r2SCAN gives Pd(SeO3)2 (P2_1/c) an E_f of -0.69 eV per atom.
When BN (F-43m) is measured, the formation enthalpy is -266.8 kJ/mol (cubic (c-BN), 298 K, fluorine combustion calorimetry). r2SCAN+rVV10 predicts that c-BN has an E_f of -1.39 eV per atom.
r2SCAN predicts that La2Si2O7 (P21/c) has an E_f of -3.43 eV per atom.
r2SCAN predicts that Y6Mg23 (Fm-3m) has an E_f of -0.07 eV per atom.
r2SCAN predicts that Y2ZrInC (P4/mmm) has an E_f of -0.64 eV per atom.
PBEsol gives Mg5Pb3S4Se2Te2 (I4mm) an E_f of -0.82 eV per atom.
In the lab, CsPbI3 (Pnma) shows a formation enthalpy of -538.9 kJ/mol, or -1.117 eV/atom (solution calorimetry in DMSO). MS2 gives yellow-phase CsPbI3 an E_f of -1.05 eV per atom.
r2SCAN gives Ca2PdSn2 (P4/mbm) an E_f of -0.72 eV per atom.
r2SCAN gives CaMg2Ni2 (I4/mmm) an E_f of -0.04 eV per atom.
r2SCAN+rVV10 gives Pb2InI5 (I4/mcm) an E_f of -0.66 eV per atom.
HSE06 gives AlSbO4 (I4_1md) an E_f of -2.15 eV per atom.
r2SCAN+rVV10 predicts that Rb2YPuS4 (P2/m) has an E_f of -2.06 eV per atom.
r2SCAN+U+rVV10 gives Rb3Mn2Br2Cl5 (I4/mmm) an E_f of -1.91 eV per atom.
r2SCAN+rVV10 gives CsCeCoSe3 (Cmcm) an E_f of -1.45 eV per atom.
r2SCAN+rVV10 gives MgMnW2O8 (P-1) (2 + 2 superlattice) (remark: not the ground state) an E_f of -2.52 eV per atom.
MACE-MPA-0 (machine-learned potential) gives ZnPb4S5 (R-3m) an E_f of -0.49 eV per atom.
r2SCAN+rVV10 gives C6H12O4·H2O (C2) an E_f of -0.57 eV per atom.
rSCAN predicts that GaNbF8 (Cmmm) (remark: doubtful: it includes the strain energy of another functional's geometry) has an E_f of -2.98 eV per atom.
rMS-RPBEl gives Nb2CoZn (P4/mmm) an E_f of -0.06 eV per atom.
r2SCAN+rVV10 gives InRh3S6 (I4_1/amd) an E_f of -0.63 eV per atom.
r2SCAN+rVV10 predicts that KMgInCl4 (P2_1/m) has an E_f of -1.84 eV per atom.
r2SCAN predicts that RaSiN2 (Cmce) has an E_f of -1.26 eV per atom.
PBEsol gives rock-salt SrTe an E_f of -1.74 eV per atom.
r2SCAN+rVV10 gives RhVS4 (P4_122) an E_f of -0.70 eV per atom.